{"formula": "Fe5Ni6Ga", "sg": "Immm", "xc": "r2SCAN", "mean Bader charge on iron atoms [e]": 0.34, "mean Bader charge on nickel atoms [e]": -0.33, "mean Bader charge on gallium atoms [e]": 0.24}
{"formula": "orthorhombic BaBr2(001) on cubic BaSnO3(100)", "xc": "r2SCAN+rVV10", "W_sep [J m⁻²]": 0.862, "minimum interfacial distance [Å]": 2.63, "interfacial dipole [eV]": 0.164}
{"formula": "c-BN(110) on top of α-SnWO4(010)", "xc": "r2SCAN+rVV10 with HSE06 band edges", "VBO (BN − SnWO4) [eV]": -1.89, "CBO (BN − SnWO4) [eV]": 2.13}
{"formula": "orthorhombic PbSc2S4", "sg": "Pnma", "xc": "HSE06", "calculated E_g [eV]": 2.40}
{"formula": "Cd5Cu", "sg": "P-3m1", "xc": "PET-MAD-S 1.6 (machine-learned potential)", "lowest ω_opt(Γ) (< 0 if imaginary) [cm⁻¹]": 23.56}
{"formula": "monoclinic LaCuSe2", "sg": "P2_1/c", "xc": "r2SCAN+rVV10", "B_0 [GPa]": 70}
{"formula": "delafossite PdCoO2", "sg": "R-3m", "case": "sheared by +4.5% between the [1-100] and [0001] axes", "xc": "HSE12s", "calculated E_g [eV]": 0.00, "measured": "unstrained PdCoO2 (delafossite, R-3m): band gap 0 eV (metallic, no gap)"}
{"formula": "rhombohedral LaSb5O12", "sg": "R-3m", "case": "evaluated at temperature T = 600 K", "xc": "r2SCAN", "percentage ratio of third-order to harmonic forces under classical thermal sampling": 21, "four-phonon share of heat-carrying phonon scattering in per cent": 7, "wave-like tunneling share of κ_L in percent": 16}
{"formula": "hexagonal La2CuZnSi2", "sg": "P-6m2", "xc": "r2SCAN", "Re ε_r at 633 nm wavelength": 3.6, "absorptive part ε_2 of the complex permittivity for 633 nm light": 18}
{"formula": "orthorhombic Ti3O3N2", "sg": "Cmcm", "xc": "HSE06", "calculated smallest valence-to-conduction band separation at the same k-point [eV]": 2.85, "calculated band gap in the presence of spin-orbit coupling [eV]": 2.73}
{"formula": "triclinic H2AlI5", "sg": "P1", "xc": "rVV10", "CBM effective mass [m0]": 0.93}
{"formula": "orthorhombic NbMoTi2O8", "sg": "C222", "case": "-3% (001) biaxial strain", "xc": "PET-OMat-S (machine-learned potential)", "atomic volume [Å^3/atom]": 12.6}